| Formula | Space group | Method | Remark | Energy of formation [eV per atom] | experiment |
|---|---|---|---|---|---|
| vacancy-ordered double perovskite cesium hexabromotellurate | - | BEEF-vdW | - | -1.16 | - |
| In3TaO7 | P-1 | r²SCAN | - | -2.18 | - |
| Sc2Te2Se | C2/m | r²SCAN+rVV10 | - | -1.60 | - |
| CrVO4-type indium orthovanadate | - | DFT-LDA | doubtful: it includes the strain energy of another functional's geometry | -2.33 | - |
| Y3Al5O12 garnet | - | DFT-LDA | doubtful: it includes the strain energy of another functional's geometry | -3.82 | formation enthalpy = -7177 kJ/mol (298 K, calorimetry) |
| α-pentatantalum trisilicide | - | revPBE+D3 | - | -0.76 | formation enthalpy = -76 kcal/mol (298 K) |
| potassium hexafluoroniobate(V) | P4_2/mcm, tetragonal | r²SCAN | - | -3.40 | - |
| SnCdCuAgS4 | I-4, tetragonal | r²SCAN+rVV10 | - | -0.53 | - |
| Nd3MnGaS7 | P63 | r²SCAN | - | -1.88 | - |
| Pd2BaP2 | P4/mmm, tetragonal | r²SCAN | - | -0.90 | - |
| CeS2Cl5 | P1 | r²SCAN+rVV10 | - | -1.44 | - |
| C15H18O3S2 | Cc, monoclinic | r²SCAN+rVV10 | - | -0.14 | - |
| AlIn4Sb5 | I-4m2, tetragonal | HSE | - | -0.23 | - |
| Sn2Zn5Pt3 | P6_3/mmc, hexagonal | r²SCAN | - | -0.43 | - |
| HgAg2SiTe3Se | P1, triclinic | r²SCAN+rVV10 | - | -0.15 | - |
| YCo3B2 | P6/mmm | r²SCAN+rVV10 | - | -0.42 | - |
| Zr3Pt4Si4 | Immm | r²SCAN | - | -1.10 | - |
| SnCu4 | R-3m, rhombohedral | r²SCAN | - | 0.34 | - |
| Cs2SF6 | P-3m1, trigonal | r²SCAN | - | -2.24 | - |
| SnGaAgSe4 | Imma, orthorhombic | PET-OMat-S (machine-learned potential) | - | -0.33 | - |
| Zn2Mn | P6/mmm, hexagonal | r²SCAN | - | -0.11 | - |
| Fe5Ge3 | C2/c, monoclinic | r²SCAN | - | 0.00 | - |
| silver chromium disulfide | R-3m, rhombohedral | r²SCAN | - | -0.74 | - |
| InTi2N | R3m, rhombohedral | MACE-MPA-0 (machine-learned potential) | - | -1.10 | - |
| AlZnCa | Imm2, orthorhombic | r²SCAN | - | -0.34 | - |
| AlB2-type magnesium diboride | - | rVV10 | - | -0.11 | formation enthalpy = -51.5 kJ/mol (calorimetry) |
| MoTiS2Te2 | P3m1, trigonal | DFT-LDA | doubtful: it includes the strain energy of another functional's geometry | -0.79 | - |
| Cd8S7Se | P3m1, trigonal | GGA-PBEsol | - | -0.63 | - |
| Hg4PdZr3 | I4/mmm, tetragonal | HSE | doubtful: it includes the strain energy of another functional's geometry | -0.22 | - |
| BaSc2Bi2O | P4/mmm | r²SCAN+rVV10 | - | -1.78 | - |
| InSbF6 | C2/m, monoclinic | PBEsol+D3(BJ) | doubtful: it includes the strain energy of another functional's geometry | -2.35 | - |
| SnAuNb3 | P2_1/m, monoclinic | r²SCAN | - | -0.12 | - |